Calculated properties

- monoclinic Ca2ScBiO6 (space group No. 14), tin replacing bismuth, 1 out of 4: r²SCAN lattice constant a 5.562 Å, b 5.756 Å, cell length c 9.704 Å, average bond length at the dopant site (6 nearest neighbors) 2.065 Å, atomic volume change ΔΩ/Ω0 -0.593 %
- triclinic C20H16Cl2N2O4Zn2 (space group No. 2): r2SCAN+rVV10 bulk modulus 21 GPa
- cubic Ge(SeO3)2 (space group No. 205), oxygen vacancy: r2SCAN with HSE06 band edges unpaired electron count at charge +2 0.00, unpaired electron count at charge +1 1, unpaired electron count at charge 0 0.00, unpaired electron count at charge -1 1, unpaired electron count at charge -2 0.00
- rhombohedral magnesium carbodiimide (space group No. 166), sulfur replacing nitrogen, under the most favorable growth conditions for the defect: r2SCAN with HSE06 band edges formation energy E_f of the defect with charge +1 for a Fermi level at the top of the valence band 1.97 eV, formation energy E_f of the defect with charge 0 for a Fermi level at the top of the valence band 4.78 eV, formation energy E_f of the defect with charge -1 for a Fermi level at the top of the valence band 7.97 eV, formation energy E_f of the defect with charge -2 for a Fermi level at the top of the valence band 12.14 eV, formation energy E_f of the defect with charge -3 for a Fermi level at the top of the valence band 17.19 eV
- tetragonal Be2ZnCdSe4 (space group No. 82): HISS lowest zone-centre optic mode frequency (negative when imaginary) 78.08 cm-1
- W3Mn (space group Cmmm): LDA density of states N(E) averaged over approximately EF ± 0.2 eV 0.731 states/eV per atom, avg. Fermi velocity vF 4.443 10⁵ m/s, spin polarization ratio near the Fermi energy 34.30 %, highest spin magnetic moment among all atomic sites 1.687 μB
- cubic ThRhBi (space group No. 216): r2SCAN+rVV10 energy spacing of the two uppermost valence bands 0.00 eV
- Sr3Lu4O9 (space group R32): HSE06 calculated E_gap 4.7 eV
- Zr8C4O (space group P-4m2): r²SCAN reflectivity for light of wavelength 450 nm 42 %, reflectivity for light of wavelength 550 nm 42 %, reflectivity for light of wavelength 633 nm 45 %, reflectivity for light of wavelength 650 nm 46 %
- RbNbTeO6 (space group Imma): r²SCAN mh* along b 1.1 m_0, mh* (∥ c) 5.4 m_0, a-axis hole effective mass 9.1 m_0
- SrYInCl6 (space group P-31c): r2SCAN+rVV10 Vzz at the Sr nucleus 2.45 ×10²¹ V/m², electric field gradient asymmetry η at the strontium nucleus 0.00, Sr NQCC (absolute value) 18.1 MHz, highest nuclear quadrupole resonance frequency of strontium 3.01 MHz, Vzz at the Y nucleus 0.66 ×10²¹ V/m², electric field gradient asymmetry η at the yttrium nucleus 0.00
- rock salt barium monoselenide (space group No. 225), potassium replacing barium, under the most favorable growth conditions for the defect: r2SCAN+rVV10 with HSE06 band edges (remark: further charges may be stable) formation energy ΔEf with the Fermi level at the center of the bandgap -0.08 eV
- orthorhombic La2Pt6ZnP (space group No. 59): r²SCAN ε1 at 633 nm 1.2, dielectric loss factor ε″ at 633 nm wavelength 19
- EuPt2 (space group Fd-3m): r²SCAN total magnetic moment per atom 2.3 μB/atom; vs experiment: net moment 2.33 μB/atom (by magnetisation measurements, on a single crystal)
- orthorhombic AgNb3O8 (space group No. 72), absolute temperature 300 K: r²SCAN phonon thermal conductivity in the a direction inside one 100 nm grain 2.2 W/m-K, phonon thermal conductivity in the b direction inside one 100 nm grain 2.0 W/m-K, lattice thermal conductivity along the c axis within a single 100 nm grain 1.9 W/m-K
- orthorhombic K2Zn5As4 (space group No. 63): r²SCAN energy spacing of the two uppermost valence bands 0.00 eV
- rhombohedral Bi2Sb2S3Se3 (space group No. 160): TM calculated Eg (direct) 0.560 eV
- HgS (space group P63/m), electrons: HSE06 + spin-orbit coupling maximum S²σ/τ at 300 K 1.5 ×10¹⁰ W/(m K² s), maximum S²σ/τ at 600 K 4.0 ×10¹⁰ W/(m K² s), maximum S²σ/τ at 900 K 7.2 ×10¹⁰ W/(m K² s)
- Ti2NbCN2 (space group R3m): r²SCAN formation enthalpy -1.5 eV per atom
- alpha-diarsenic triselenide, interstitial ruthenium atom: r2SCAN+rVV10 with HSE06 band edges double donor level (+2/+1) above Ev 0.85 eV, double donor level (+2/+1) below Ec 1.15 eV, double acceptor level (-1/-2) above Ev 1.30 eV, double acceptor level (-1/-2) below Ec 0.70 eV
- NaAgCdS2 (space group P2/m): r2SCAN+rVV10 shear modulus μ 18 GPa, Young's modulus E 46 GPa
- HoNiP (space group P63/mmc): r²SCAN mean Bader charge on holmium atoms 1.69 e, mean Bader charge on nickel atoms -0.47 e, mean Bader charge on phosphorus atoms -1.23 e
- tetragonal NaPrTiO4 (space group No. 129), (100) surface, 3.7 Å thick film: HSE06 calculated E_gap 3.1 eV
- rhombohedral Rb2HgZr3O8 (space group No. 160): r²SCAN calculated E_gap 2.9 eV